Computed values

Compound & Symmetry & System & Theory & Remark & Result & expt. \\
\hline
hexagonal CuI(112̄0)/pyroxene-type BiGaO₃(100) heterojunction & - & - & r2SCAN+rVV10 with HSE06 band edges & - & valence band step from the substrate to the film 2.19 eV; conduction band step from the substrate to the film 1.84 eV & - \\
3R-molybdenum disulfide & R3m & - & r2SCAN+D4 & - & volume per atom 18 Å^3/atom & volume 17.61 Å³/atom (diffraction) \\
rhombohedral lanthanum aluminate & - & (0001) biaxial strain, ε = -1.5% & DFT-HSE06 & - & calculated smallest direct gap 5.210 eV & unstrained LaAlO3 (R-3c): band gap 5.6 eV (single crystal, optical measurement) \\
Ba2LaRuO6 & P-1 & Ge substituting for O (site 2 of 3), 1 in 18 & CAM-B3LYP & not the ground state; doubtful & calculated largest eigenvalue gap in the neighborhood of the Fermi level 4.208 eV & - \\
Sc₃ZrZn₄ & P4/mmm & - & DFT-r2SCAN & - & Js 0.030 T; spin polarization P at the Fermi energy 5 % & - \\
Cs₂KYAs₂ & Ibam & - & r2SCAN+rVV10 & - & hull distance 0.0 meV/atom; atomization energy per atom 3.09 eV per atom; mass per unit volume 3.94 g/cm3 & - \\
Na4Pu3ZrS8 & R-3m & - & DFT-r2SCAN & - & density of states at the Fermi level 0.51 per eV per atom & - \\
NbSb2 & C2/m & - & DFT-r2SCAN & - & Fermi-level DOS including spin-orbit effects 0.12 per eV per atom & - \\